At the r2SCAN+rVV10 level, La4Sb2O (space group P21/m) shows an average volume per atom of 30.2 Å³/atom.

According to PBEsol ΔSCF, scaled to measurement, SrHfO3 (space group R-3) has an estimated lowest 4f→5d absorption energy of Ce³⁺ of 3.69 eV.

According to r2SCAN, the (401) face of monoclinic Ni3Sr4C5 (space group C2/m) (NSP calculation) has an electron work function of 2.63 eV.

According to HSE06, CsNbCl6 (space group R-3) (at 2 GPa) (remark: doubtful: two programs disagree under PBEsol) has an average volume per atom of 27.4 Å³/atom.